Simulation summary

At the r2SCAN+U level, rhombohedral FeF3 in R32 shows a density of 3.49 g/cm³. As measured, FeF3 (R-3c) has a density of 3.52 g/cm³ (293 K).
According to r²SCAN, rhombohedral Y2Ni7 in R-3m has a largest atomic moment of 0.48 μB, a magnetisation of 0.16 T, a size of the spin polarisation at Fermi level of 42 % and a lead of parallel spins over the best other order of 17 meV per magnetic atom. Measurements on Y2Ni7 (R-3m) find an ordered moment of 0.06 μB (polycrystal, for Ni, 4 K, SQUID magnetisation at 50 kOe) and a saturation moment per atom of 0.06244 μB (3-layer polytype, polycrystal, 5 K, magnetisation to 9 T).
According to LDA, cubic K2ZnF4 in Fd-3m (compare: structure) has a theoretical band gap in LDA of 4.94 eV.
At the GGA-PBEsol level, Ca3SbN in Pm-3m (+2% uniaxial strain along [110]) shows a lowest optical phonon at the zone centre (negative if imaginary) of 96.74 cm⁻¹.
At the r²SCAN level, chalcopyrite CuAlS2 in I-42d shows an electronic permittivity of 6.00, a lowest optical vibration at Γ of 82 cm⁻¹, a highest vibration at Γ, with the longitudinal shift of 492 cm⁻¹ and a mean frequency of the polar vibrations of 341 cm⁻¹.
At the r²SCAN level, rhombohedral Cs3OF in R-3 shows a density of 4.54 g/cm³ and a cohesive energy of 2.94 eV/atom.
At the r²SCAN level, rhombohedral Tl2Mn(SeO3)2 in R-3m shows a density of 6.63 g/cm³ and a cohesive energy of 3.80 eV/atom.
According to r2SCAN+D3, monoclinic (PH3Cl2)(BrCl) in Cm has a density of 2.38 g/cm³.
At the r²SCAN level, monoclinic NbF5 in C2/c shows a formation energy of -3.34 eV per atom. As measured, NbF5 (C2/m) has a formation enthalpy of -1813.8 kJ/mol, or -3.1331 eV/atom (298 K).
At the r²SCAN level, triclinic LuHf2TaO8 in P1 shows a net magnetic moment of 0.00 μB per atom.
According to LDA, α-BeSO4 has a formation energy of -2.17 eV per atom. In experiments on it, the formation enthalpy is -288.05 kcal/mol (α, 298 K).
At the GGA-PBE level, cubic Zr4C3N in Pm-3m (remark: doubtful: it includes the strain energy of another functional's geometry) shows a formation energy of -1.26 eV per atom.
According to r²SCAN, orthorhombic Sc5InN6 in Cmmm (-1% biaxial strain parallel to (100)) has a mean electron effective mass of 0.30 electron masses.
At the r²SCAN level, orthorhombic YB2C2 in Pmmm shows a net magnetic moment of 0.00 μB per atom.
According to r²SCAN, hexagonal SmErCl6 in P-6 has a volume of 24.2 Å³ per atom.
According to r2SCAN, from the optical spectrum, tetragonal ThBi3Te in P4/nmm has a plasma energy of the free electrons of 4.44 eV.